The ionization energy of Co is 760 kJ/mol.

The measured ionization energy of Ni is 737 kJ/mol.

In the gas phase, Cu has an ionization energy of 745 kJ/mol as a free atom.

Zn's ionization energy is 906 kJ/mol.

Ga has an ionization energy of 579 kJ/mol.

Ge's ionization energy is 762 kJ/mol.